We ran PBEsol on Ga2GeSe in I-42d and found that its calculated smallest direct gap is 0.333 eV. In the lab, unstrained RuSi (P213) shows a band gap of 0.31 eV (activated resistivity). When B20 RuSi (uniaxial ε_[001] = +3%, ε⊥ = 0) is calculated with r2SCAN, the calculated smallest direct gap is 0.386 eV. In experiments on MgTe (P63mc), the band gap is 3.49 eV (β, wurtzite, direct). When wurtzite MgTe is calculated with HSE06, the calculated smallest direct gap is 3.303 eV and the harmonic mean of the directional hole effective masses is 0.468 m₀. When Ca2AuO2Br in R-3m (-4.5% biaxial strain in the (0001) plane) is calculated with HSE06, the calculated smallest direct gap is 3.908 eV, the ΔE vs. the undeformed cell is 34.47 meV atom⁻¹ and the average in-plane stress (σxx + σyy)/2 (tensile > 0) is -6.465 GPa. We ran HSE06 on Li4AlGa3O8 in P1 and found that its calculated smallest direct gap is 5.481 eV. When the (010) surface of Ga5PAs2Sb2 in Cm (4.1 Å film) is calculated with HSE06, the calculated smallest direct gap is 2.157 eV. We ran HSE06 on AgCuAl2S2Te2 in C2 and found that its calculated smallest direct gap is 1.941 eV. We ran HSE06 on Li2SiS3 in Cmc2_1 and found that its calculated smallest direct gap is 4.358 eV. When In2Al2P3Sb in Cm (in the Ga2Al2P3Sb lattice) is calculated with HSE06, the calculated smallest direct gap is 1.133 eV, the Hill-averaged shear modulus GH is 36.07 GPa, the isotropic Young's modulus in the Voigt–Reuss–Hill (VRH) scheme is 97.03 GPa, the Poisson's ratio νH in the Hill approximation is 0.345, the vL (polycrystal) is 5.745 km s⁻¹ and the transverse acoustic velocity vT in polycrystalline form is 2.794 km s⁻¹. We ran HSE06 on K2RhO2F in P-3m1 and found that its calculated smallest direct gap is 3.701 eV. We ran SCAN0 on half-Heusler LiMgP and found that its calculated smallest direct gap is 4.375 eV. Experimentally, SiC (3C, F-43m) at ambient pressure has a smallest direct gap of 6.0 eV (298 K). We ran PBEsol on 21R-SiC in R3m (P = 2 GPa) and found that its calculated smallest direct gap is 2.835 eV.